Formula, Space group, Case, Theory, Remark, Result, lab value
ordered Hf0.5Zr0.5B2, P6/mmm, -, DFT (r2SCAN), -, compression modulus 252 GPa, -
"crystalline NbC/amorphous HfSiO4 gate stack, with 4.5 O/nm² at the interface", -, -, r2SCAN with HSE06 band edges, a learned potential made the glass; doubtful, hole injection barrier 4.508 eV, -
Sc3Hf2TaIr6, Cmmm, -, DFT (PBEsol), -, compression modulus 193 GPa, -
SiSSe, Cmmm, -, HSE06+D3(BJ), -, calculated electronic band gap 3.11 eV, -
Pt (100) (Fm-3m)/In2Si2O7 (110) (C2/m) interface, -, -, r2SCAN+rVV10, this method failed a lab check: work of separation, ideal work of separation 1.40 J/m2, -
ordered In0.5Ga0.5P, C2/m, -, DFT (PBEsol), -, density of electronic states g(E) within roughly 0.4 eV on either side of the Fermi level 0.479 states/eV per atom; highest Γ-point phonon frequency of the simulation cell 257.0 cm⁻¹, -
YMnCoSi2, I-4m2, -, DFT (r2SCAN), -, modulus of rigidity 77.0 GPa; Young's modulus 192 GPa; lateral contraction ratio ν 0.25; ρ 5.59 g/cm³; bulk modulus of elasticity 127 GPa; universal anisotropy 0.17, -
In2GeSe, I-42d, -, r2SCAN+rVV10, without LO-TO splitting, highest phonon wavenumber at q = 0 (without LO–TO splitting) 247 cm⁻¹, -
Cu2Al2SeS3, C2, "Si on Al's site, in the growth that favours it most", r2SCAN with HSE06 band edges, -, formation energy E_f of the defect with charge +1 for a Fermi level at the top of the valence band -0.41 eV; formation energy E_f of the defect with charge -1 for a Fermi level at the top of the valence band 3.96 eV; formation energy E_f of the defect with charge -2 for a Fermi level at the top of the valence band 6.99 eV; formation energy E_f of the defect with charge -3 for a Fermi level at the top of the valence band 9.96 eV, -
Ti3B3N, Cmcm, -, DFT (r2SCAN), -, density of states at the Fermi level 0.28 per eV per atom, -
ordered Sr0.25Ca0.75O, Pm-3m, -, "TDDFT on the F centre (PBE0, in an embedded cluster)", -, mean F-band absorption energy E_abs from time-dependent DFT 3.65 eV; lowest F-center absorption energy (TDDFT) 3.65 eV; TD-DFT splitting of the F-centre absorption band 0.00 eV, -
BaAs2, Pc, "S incorporated on the As sublattice, 2a site at x = 0.72, y = 0.15, z = 0.25, growth conditions giving the lowest defect formation energy", r2SCAN+rVV10 with HSE06 band edges, further charges may be stable, formation energy E_f of the defect with charge +1 for a Fermi level at the top of the valence band 1.47 eV; formation energy E_f of the defect with charge 0 for a Fermi level at the top of the valence band 2.02 eV; formation energy E_f of the defect with charge -1 for a Fermi level at the top of the valence band 2.58 eV, -
MgCo3Ru3P4, P-6m2, -, DFT (r2SCAN), -, density of states at the Fermi level 0.59 per eV per atom, -
Ta3In, Cmmm, -, r2SCAN+SOC, -, atomic volume 18.8 Å^3/atom, -
BaLa2In2S7, Pbam, -, r2SCAN+SOC, -, thermopower of the undoped material at 900 K assuming DOS-proportional scattering -965 μV/K, -
Ti4Mo3Cu, Pmmm, -, DFT (PBEsol), -, enthalpy of formation -0.10 eV per atom, -
CrB-type scandium monosilicide, Cmcm, -, r2SCAN with the coupling to phonons, -, "Sommerfeld coefficient γ (r2SCAN, SOC-corrected where applicable) 2.86 mJ/(mol K²)", -
Ba4Sr2Y3Sb3O18, P1, -, DFT (r2SCAN), -, energy separation between the two highest valence bands 0.00 eV, -
Fr4CrPo4, I-42m, -, r2SCAN+rVV10, -, Vzz at the Fr nucleus 10.5 ×10²¹ V/m²; Fr-site field-gradient asymmetry parameter 0.26; Vzz at the Cr nucleus -0.197 ×10²¹ V/m²; Cr-site field-gradient asymmetry parameter 0.02; magnitude of CQ(Cr) 0.716 MHz; highest ν_NQR(Cr) 0.358 MHz, -
CsPdCl3, Ibam, -, r2SCAN+rVV10, -, mean vibrational wavenumber of the Cs sublattice 56 cm⁻¹; mean vibrational wavenumber of the Pd sublattice 151 cm⁻¹; mean vibrational wavenumber of the Cl sublattice 178 cm⁻¹, -
Sc6GaTe3S2, C2/m, (10-1) face, r2SCAN+rVV10, -, surface formation energy 0.73 J/m2, -
ordered Al0.5Ga0.5PTe2Se2, P1, +0.5% [100] uniaxial strain, hybrid DFT (HSE06), -, electron band mass 0.61 m_e, -
NaAsS2, P2_1/c, -, r2SCAN+rVV10, -, atomic volume 22.7 Å^3/atom, volume 23.00 Å³/atom (diffraction)
AgZn2GaSe4, Pm, -, DFT (r2SCAN), -, vibrational Helmholtz energy A_vib at 50 K 25 meV atom⁻¹; vibrational Helmholtz energy A_vib at 100 K 19 meV atom⁻¹; vibrational Helmholtz energy A_vib at 200 K -5 meV atom⁻¹; vibrational Helmholtz energy A_vib at 298 K -41 meV atom⁻¹; vibrational Helmholtz energy A_vib at 600 K -193 meV atom⁻¹; vibrational Helmholtz energy A_vib at 1000 K -455 meV atom⁻¹, -